First-principles data

r²SCAN run on AgNi4La2As3 (space group #115) finished: (ρλ)_max (worst transport axis) = 55.5 ×10⁻¹⁶ Ω m²
r2SCAN+rVV10 run on cubic Al(111) on orthorhombic SrCaGe(001) (remark: this method failed a lab check: work of separation) finished: work of separation (WoS) = 1.22 J/m2
r2SCAN+rVV10 run on orthorhombic Hf3AlN(001) on cubic KH(100) (remark: this method failed a lab check: work of separation) finished: work of separation (WoS) = 0.785 J/m2
r²SCAN run on Al8Ir4Sc3 (space group #225) finished: Fermi-level DOS including spin-orbit effects = 0.43 per eV per atom, cohesive energy including spin-orbit coupling = 5.40 eV per atom
r2SCAN with HSE06 band edges run on CdBe2Se3 (space group Fdd2), Cd on Se's site, site 16b at 0.03 0.42 0.62, in the growth that favours it most finished: ΔE_f(q = +2) with the Fermi energy at the VBM = -0.40 eV, ΔE_f(q = +1) with the Fermi energy at the VBM = 1.25 eV, ΔE_f(q = 0) with the Fermi energy at the VBM = 3.19 eV, ΔE_f(q = -1) with the Fermi energy at the VBM = 5.82 eV, ΔE_f(q = -2) with the Fermi energy at the VBM = 9.11 eV, ΔE_f(q = -3) with the Fermi energy at the VBM = 12.63 eV
r2SCAN+rVV10 run on C7H7N5 (space group P21/c) finished: E_hull = 174 meV per atom, cohesive energy of the solid = 4.99 eV per atom, calculated density = 1.47 g/cc
r²SCAN run on InPd6Ta (space group #123) finished: L* = 84, CIE 1976 a* coordinate = -5, CIELAB yellow-blue coordinate b* = 1, chroma C* = 5
r²SCAN run on AuPd5Si (space group #123) finished: theoretical energy gap = 0.00 eV
r²SCAN run on SnBi12O20 (space group #197), tin 3d core state, reference: white tin, in space group 141 finished: binding energy relative to the valence band maximum = 484.57 eV, chemical shift of the core level = -0.33 eV, initial-state shift = -1.85 eV, final-state part of the XPS binding energy shift = 1.52 eV
r²SCAN run on PtB (space group #166) finished: bulk elastic modulus = 204 GPa
r2SCAN+U run on CrLaO4 (space group #141) finished: n-type DOS effective mass = 8.8 m0, effective density of states for electrons at room temperature = 6.5e+20 cm^-3, energy separation to the next conduction band of the same spin = 0.80 eV, hole effective mass = 4.5 m0, hole density-of-states effective mass = 3.9 m0, valence-band effective DOS at room temperature = 2e+20 cm^-3
r²SCAN run on MgAg3Al2 (space group P63/mmc) finished: electronic density of states at the Fermi level N(E_F) = 0.27 per eV per atom
r²SCAN run on CePdP (space group P63/mmc) finished: magnetization = 0.19 T, spin polarization at E_F = 61 %
r²SCAN run on RhNi2Mg6 (space group #71) finished: electronic density of states at the Fermi level N(E_F) = 0.46 per eV per atom
r²SCAN run on MnNdSi (space group #129) finished: Nd 5d PDOS per atom integrated over occupied states = 2.3, E_F-referenced center of mass of the occupied Nd 5d partial DOS = -2.11 eV, Mn 3d PDOS per atom integrated over occupied states = 5.6, E_F-referenced center of mass of the occupied Mn 3d partial DOS = -3.37 eV, Si 3p PDOS per atom integrated over occupied states = 3.3, E_F-referenced center of mass of the occupied Si 3p partial DOS = -2.72 eV
r2SCAN+rVV10 run on ZrTeSeS (space group #11), at 300 kelvin finished: κ_L along a = 4.7 W m-1 K-1, lattice thermal conductivity κ_l in the b direction = 6.9 W m-1 K-1, lattice thermal conductivity κ_l in the c direction = 1.3 W m-1 K-1
r²SCAN run on Zr3P (space group P42/n), (001) surface, ending in Zr (out of ZrP) over P (out of ZrP), Zr, Zr, Zr, Zr, ZrP, ZrP and Zr finished: outward shift δz of outer Zr atoms with respect to mid-slab = -0.28 Å
r2SCAN + spin-orbit coupling run on MgCu2O4 (space group #88) (remark: The undoped crystal's own electrons and holes change the coefficient by 10 μV/K or more up to 10¹⁸ per cm³ at 600 K and up to 10¹⁹ at 900 K, and the second set's often at heavier doping and lower temperature too. Those values, of which some even have their sign reversed, hang on the gap, and on giving electrons and holes the same relaxation time. r2SCAN usually makes a gap too narrow; The holes are so heavy that they may hop rather than move in bands, which the calculation assumes) finished: S (undoped, τ ∝ 1/DOS, 600 K) = -782 μV/K, S (undoped, τ ∝ 1/DOS, 900 K) = -535 μV/K
HSE run on wurtzite BeO (space group P63mc), +2.25% shear strain between [1-100] and [11-20] finished: theoretical energy gap = 9.55 eV [expt.: unstrained BeO (wurtzite, P63mc): band gap 10.6 eV]
MACE-MPA-0+D3(BJ) (machine-learned potential) run on Sb2O2S (space group #11) finished: formation energy = -1.06 eV per atom
r²SCAN run on Al2BiS4 (space group #126) finished: total magnetic moment per atom = 0.00 μB/atom
r2SCAN+D3 run on CdDyCsSe3 (space group #63) finished: formation energy = -1.61 eV per atom
r²SCAN run on Nb4GeC2Sb (space group P-6m2) finished: volume = 15.2 Å^3/atom
r2SCAN+rVV10 run on YLi2RbCl6 (space group #148) finished: n-type DOS effective mass = 8.5 m0, effective density of states for electrons at room temperature = 6.3e+20 cm^-3, E_CB2 − E_CB1 = 0.01 eV, hole effective mass = 4.1 m0, hole density-of-states effective mass = 8.7 m0, valence-band effective DOS at room temperature = 6.4e+20 cm^-3
GGA-PBEsol run on BaLi2SiO4 (space group #121) finished: E_onset (α = 10 μm⁻¹) = 5.959 eV, R at 589 nm = 9.063 %, refractive index at a wavelength of 589 nm = 1.861, k at 589 nm = 0.000, refractive index at a wavelength of 193 nm = 2.427, k at 193 nm = 0.269
r2SCAN+rVV10 run on O2BiF6 (space group #2) finished: B/G ratio = 1.95, compressional wave velocity = 2.61 km s⁻¹, sound velocity v_T (shear mode) = 1.44 km s⁻¹, mean sound speed = 1.61 km s⁻¹, Debye temperature T_D = 201 K, minimum phonon thermal conductivity = 0.54 W m-1 K-1
r2SCAN with HSE06 band edges run on Ga2CaSe4 (space group #70), Ga interstitial (remark: further charges may be stable) finished: full width at half maximum of the emission band at room temperature for electron capture at charge +3 = 0.56 eV
GGA-PBEsol run on AlGaS3 (space group #161) finished: elastic Debye temperature θ_D = 447.5 K
MACE-MPA-0 (machine-learned potential) run on NiPt4Co (space group #123) finished: lowest optical phonon frequency at Γ (imaginary shown as negative) = 63.86 1/cm
r²SCAN run on fluorite CdF2 (space group Fm-3m) finished: dimensionless Fröhlich coupling strength for electrons = 2.69, electron polaron stabilization energy = 134 meV, effective mass of the electron polaron = 0.70 m0, hole polaron coupling constant (Froehlich alpha) = 7.29, average LO phonon energy = 48 meV
r2SCAN+rVV10 run on (101) In2CdGeAs4 surface (space group #121), outermost layer a half layer of Cd, subsurface As finished: energy of occupied surface states above the valence band maximum = 0.25 eV, half the trace of the surface stress tensor (tensile positive) = 0.2 N/m
r²SCAN run on PbS2H2 (space group #6) finished: EFG V_zz (Pb) = -43.6 ×10²¹ V/m², η of the EFG at Pb = 0.11